DFT results

## tetragonal CrPd2Ag (#123), under an applied pressure of 16 GPa
HSE06 hybrid DFT results
electronic density of states near the Fermi level (within about 0.2 eV): 0.422 states/eV per atom
electron spin polarization in an energy window around E_F: 51.39 %
maximum local spin moment: 3.750 μ_B

## orthorhombic Sc4AgAl3 (#47)
DFT-LDA results
electronic density of states near the Fermi level (within about 0.2 eV): 0.688 states/eV per atom

## tetragonal Co2Ag3Al3 (#123), under an applied pressure of 7.5 GPa
PBEsol+SOC results
electronic density of states near the Fermi level (within about 0.2 eV): 0.461 states/eV per atom
maximum local spin moment: 0.426 μ_B
largest magnitude of the atomic orbital moment μ_L: 0.021 μ_B

## cubic TiTaNbIr (#216), ε_biax = -1% in the (001) plane
DFT-LDA results
electronic density of states near the Fermi level (within about 0.2 eV): 0.738 states/eV per atom
mean Fermi velocity ⟨v_F⟩: 3.688 10⁵ m/s

## Ti2Pt2NiCuAl2 (P-4m2), -3% uniaxial strain along [001]
HSEsol results
electronic density of states near the Fermi level (within about 0.2 eV): 0.378 states/eV per atom
ΔE vs. the undeformed cell: 1.275 meV atom⁻¹
axial stress under uniaxial loading (tensile positive): -0.819 GPa

## Mn2CoSn (F-43m), (110) surface, 8.4 Å film
r2SCAN meta-GGA results
electronic density of states near the Fermi level (within about 0.2 eV): 0.492 states/eV per atom
electron spin polarization in an energy window around E_F: -11.33 %
maximum local spin moment: 3.933 μ_B

## orthorhombic Ti3Ga5 (#47)
DFT-LDA results
electronic density of states near the Fermi level (within about 0.2 eV): 0.499 states/eV per atom

## ScLiGaAl (Pmmm)
DFT (PBEsol) results
electronic density of states near the Fermi level (within about 0.2 eV): 0.500 states/eV per atom
mean Fermi velocity ⟨v_F⟩: 4.932 10⁵ m/s
isotropic shear modulus μ (Hill approximation): 45.31 GPa
isotropic Young's modulus in the Voigt–Reuss–Hill (VRH) scheme: 111.3 GPa
isotropic Poisson ratio (VRH): 0.228
longitudinal sound velocity v_l (polycrystalline): 5.924 km s⁻¹

## L12 CrPt3 (Pm-3m)
DFT (PBEsol) results
electronic density of states near the Fermi level (within about 0.2 eV): 1.178 states/eV per atom
mean Fermi velocity ⟨v_F⟩: 3.251 10⁵ m/s
electron spin polarization in an energy window around E_F: 56.55 %
maximum local spin moment: 2.693 μ_B
experimental value: ordered moment = 2.22 μB (for Cr, 300 K, ordered alloy)

## cubic InNiSn (#216)
WC results
electronic density of states near the Fermi level (within about 0.2 eV): 0.370 states/eV per atom
mean Fermi velocity ⟨v_F⟩: 9.277 10⁵ m/s

## orthorhombic Sn2Pb2CGe3 (#25)
HISS results
electronic density of states near the Fermi level (within about 0.2 eV): 0.079 states/eV per atom

## Mg2CoAl (P63/mmc)
WC results
electronic density of states near the Fermi level (within about 0.2 eV): 0.765 states/eV per atom

## monoclinic TiZr2Se3Te2S (#8)
rev-vdW-DF2 results
electronic density of states near the Fermi level (within about 0.2 eV): 0.287 states/eV per atom

## Ta2AlC (R3m), on the lattice of V2AlC
HSE06 hybrid DFT results
electronic density of states near the Fermi level (within about 0.2 eV): 0.200 states/eV per atom
mean Fermi velocity ⟨v_F⟩: 8.145 10⁵ m/s

## orthorhombic TiRuAuPt (#47), fixed TiRuIrPt cell
AM05 results
electronic density of states near the Fermi level (within about 0.2 eV): 0.645 states/eV per atom
mean Fermi velocity ⟨v_F⟩: 3.507 10⁵ m/s

## orthorhombic VRh2(010) surface (#62), thickness t = 8.1 Å
HSE06 hybrid DFT results
electronic density of states near the Fermi level (within about 0.2 eV): 0.609 states/eV per atom

## trigonal ordered Sn1.5Si1.5C (#156)
r²SCAN+rVV10 results
electronic density of states near the Fermi level (within about 0.2 eV): 0.302 states/eV per atom

## LiYbCd (P-6m2), -4.5% uniaxial strain along [11-20]
HSE06 hybrid DFT results
electronic density of states near the Fermi level (within about 0.2 eV): 0.539 states/eV per atom

## 1T-VSe2 (#164), -2% axial strain in the [0001] direction
r²SCAN+D3(BJ) results
electronic density of states near the Fermi level (within about 0.2 eV): 0.534 states/eV per atom
mean Fermi velocity ⟨v_F⟩: 1.825 10⁵ m/s
electron spin polarization in an energy window around E_F: 83.24 %
maximum local spin moment: 1.304 μ_B
ΔE vs. the undeformed cell: 0.902 meV atom⁻¹
axial stress under uniaxial loading (tensile positive): -0.660 GPa

## cubic MgYCu2 (#225)
PBEsol+U+SOC results
electronic density of states near the Fermi level (within about 0.2 eV): 0.800 states/eV per atom

## cubic ScPtNiSn(110) surface (#216), thickness t = 6.8 Å
r2SCAN meta-GGA results
electronic density of states near the Fermi level (within about 0.2 eV): 0.559 states/eV per atom

## Ag3In (P-6m2)
r2SCAN meta-GGA results
electronic density of states near the Fermi level (within about 0.2 eV): 0.245 states/eV per atom
isotropic shear modulus μ (Hill approximation): 22.51 GPa
isotropic Young's modulus in the Voigt–Reuss–Hill (VRH) scheme: 61.97 GPa
elastic stiffness c11: 104.0 GPa
elastic stiffness c12: 72.72 GPa
elastic stiffness c13: 67.26 GPa
experimental value: Ag3In (alloy, P63/mmc): Young's modulus = 82.3 GPa (303 K, nanoindentation)

## tetragonal Pt8Li (#139)
r²SCAN+SOC results
electronic density of states near the Fermi level (within about 0.2 eV): 0.944 states/eV per atom

## orthorhombic NbPtGe(010) surface (#62), thickness t = 3.9 Å
r2SCAN meta-GGA results
electronic density of states near the Fermi level (within about 0.2 eV): 0.543 states/eV per atom